Computed values

Task: estimate the DD-r2SCANH with spin-orbit coupling result for LiTeF5 (P4/n).
Answer: theoretical band gap 9.49 eV

Task: estimate the PET-OMat-S (machine-learned potential) result for NiAgCu2 (P4/mmm).
Answer: elastic constant C44 77.37 GPa, Poisson's ratio (Hill average) 0.350, longitudinal speed of sound in a polycrystal 4.668 km/s, transverse speed of sound in a polycrystal 2.241 km/s and elastic Debye temperature 319.3 K

Task: estimate the DFT-PBE result for CaScGa2 (Pmmn).
Answer: formation energy -0.50 eV per atom

Q: What does DFT-r2SCAN give for TmP5 (P21/m)?
A: The volume is 19.9 Å³ per atom.

Task: estimate the DFT-r2SCAN result for cubic RbClO4 (F-43m).
Answer: density 2.79 g/cm³, energy above competing phases 53 meV/atom and cohesive energy 2.94 eV/atom
In experiments on RbClO4 (Pnma), the density is 3.01 g/cm³.

Q: What does vdW-DF-cx give for Hf at the Y position in YAuCu4 (F-43m) (1 in 4) (remark: doubtful: it includes the strain energy of another functional's geometry)?
A: The substitution energy is 0.48 eV.

Task: estimate the SevenNet-0 (machine-learned potential) result for tetragonal PbTiO3 (P4mm) (+2.4% biaxial strain in the (001) plane) (remark: doubtful: it relaxed to a cell whose proportions differ from the given one's by over 8%).
Answer: volume 13.9 Å³ per atom
Measurements on unstrained PbTiO3 (P4mm) find a volume of 12.67 Å³/atom (158 K, diffraction).

Q: What does r2SCAN+rVV10 give for ordered CoI0.5Br2.5 (Fdd2)?
A: The density is 5.36 g/cm³, the energy above competing phases is 57 meV/atom and the cohesive energy is 2.76 eV/atom.